Calculated properties

[v2-sregTM] V2Pt3S3Se7 (P3m1): average DOS within approximately ±0.4 eV of the Fermi level = 0.462 states/eV per atom, near-EF spin polarization = 67.44 %, maximum spin magnetic moment on a single atom = 1.475 μ_B
[r2SCAN+D3(BJ)] NbSeS (P-3m1, #164), P-3m1 chemical order, 12% hetero-pairs: average DOS within approximately ±0.4 eV of the Fermi level = 0.521 states/eV per atom, relative energy taking the P-3m1 atomic ordering with 25% unlike-species pairs as zero = -0.151 meV/atom
[MVS] Cr-Pt compound CrPt3 (I4/mmm, #139), ferromagnetic (100) sheets with alternating magnetization: average DOS within approximately ±0.4 eV of the Fermi level = 0.941 states/eV per atom, maximum spin magnetic moment on a single atom = 3.334 μ_B [measured: CrPt3 (Pm-3m): ordered moment 2.88 μB (for Cr, polarized neutron diffraction)]
[LDA] V (Im-3m): average DOS within approximately ±0.4 eV of the Fermi level = 1.595 states/eV per atom, ħω_p (directional average) = 8.768 eV, ⟨ρλ⟩ (orientational average) = 3.233 10⁻¹⁶ Ω m² [measured: plasma energy 4.9 eV (295 K, Drude fit)]
[HSEsol] NbMoC2 (P-6) (remark: doubtful: the average over energy may be far from the value at the Fermi level itself, and can even change the other way): average DOS within approximately ±0.4 eV of the Fermi level = 0.463 states/eV per atom
[OFR2] Sc-Hf-Fe compound ScHf2Fe9 (R-3m, #166): average DOS within approximately ±0.4 eV of the Fermi level = 0.855 states/eV per atom, near-EF spin polarization = 3.02 %, maximum spin magnetic moment on a single atom = 2.128 μ_B
[rVV10] tantalum sulfide TaS4 (C2/c, #15) (remark: doubtful: the average over energy may be far from the value at the Fermi level itself, and can even change the other way): average DOS within approximately ±0.4 eV of the Fermi level = 0.117 states/eV per atom
[PBEsol+D3(BJ)] In5N4P (Cm, #8): average DOS within approximately ±0.4 eV of the Fermi level = 0.080 states/eV per atom
[PBEsol] Co-Pt-Pd compound Co5Pt3Pd2 (P4/mmm, #123), point defect Au(Co) (next to 4 Co, 4 Pd and 4 Pt), Au doping level: 10%: average DOS within approximately ±0.4 eV of the Fermi level = 1.170 states/eV per atom, near-EF spin polarization = -62.52 %, total spin moment per cell = 20.45 μ_B, maximum spin magnetic moment on a single atom = 1.964 μ_B
[TM] ordered Zr0.5Ti0.5Pd2 (Cmmm, #65): average DOS within approximately ±0.4 eV of the Fermi level = 0.623 states/eV per atom
[vdW-DF3-opt1] niobium molybdenum silicide Nb4MoSi (Cmmm, #65): average DOS within approximately ±0.4 eV of the Fermi level = 0.816 states/eV per atom, E_mix (ref. Nb5Si and Mo5Si, both Cmmm) = -6.479 meV/atom
[PBEsol+SOC] Ta-Mo-Co compound TaMoCo4 (P-3m1, #164): average DOS within approximately ±0.4 eV of the Fermi level = 1.509 states/eV per atom, maximum spin magnetic moment on a single atom = 1.182 μ_B, maximum absolute m_orb over all atomic sites = 0.067 μ_B
[HSE06] ordered Hf0.5Ti0.5N (P63/mmc, #194): average DOS within approximately ±0.4 eV of the Fermi level = 0.060 states/eV per atom
[r2SCAN+D3(BJ)] tin gold hydride SnAu2H8 (P-1, #2), uniaxial strain ε = +0.8% along [100] (remark: doubtful: the average over energy may be far from the value at the Fermi level itself, and can even change the other way): average DOS within approximately ±0.4 eV of the Fermi level = 0.034 states/eV per atom
[AM05] Ge6Si5C3 (Cm), -1% uniaxial strain along [001]: average DOS within approximately ±0.4 eV of the Fermi level = 0.065 states/eV per atom
[rev-vdW-DF2] Pd-In compound PdIn (Pm-3m, #221), point defect W(In), 1 out of 16: average DOS within approximately ±0.4 eV of the Fermi level = 0.500 states/eV per atom
[HSE06] Y-Lu-Sc-Pd compound YLu2Sc3Pd6 (Immm, #71), uniaxial strain ε = -1% along [001]: average DOS within approximately ±0.4 eV of the Fermi level = 0.499 states/eV per atom, energy difference ΔE with respect to the unstrained lattice = 0.588 meV/atom, uniaxial tensile stress (negative in compression) = -0.996 GPa
[PBEsol] Si4CGe3 (P-4m2, #115), point defect As(Ge) (site 1 of 2), 1 out of 12: average DOS within approximately ±0.4 eV of the Fermi level = 0.157 states/eV per atom
[LDA] Ti-Ta-Ru-Al compound TiTa2Ru5Al2 (P4/mmm, #123), point defect Fe(Ru) (next to 8 Al), Fe doping level: 10%: average DOS within approximately ±0.4 eV of the Fermi level = 0.541 states/eV per atom
[mBEEF] Hf-Mn-Ni compound Hf2MnNi (Immm, #71): average DOS within approximately ±0.4 eV of the Fermi level = 0.788 states/eV per atom
[WC] tantalum niobium antimonide TaNb12Sb3 (Pmmm, #47): average DOS within approximately ±0.4 eV of the Fermi level = 0.780 states/eV per atom
[PBEsol] Nb-Cr compound Nb3Cr (Fm-3m, #225), point defect Ti(Cr), 1 out of 8: average DOS within approximately ±0.4 eV of the Fermi level = 1.303 states/eV per atom
[MVS] Si5C (P-6m2, #187), uniaxial strain ε = -1% along [1-100]: average DOS within approximately ±0.4 eV of the Fermi level = 0.094 states/eV per atom
[PBEsol] Pd-Cu-Zn compound Pd3CuZn2 (P4/mmm, #123): average DOS within approximately ±0.4 eV of the Fermi level = 0.277 states/eV per atom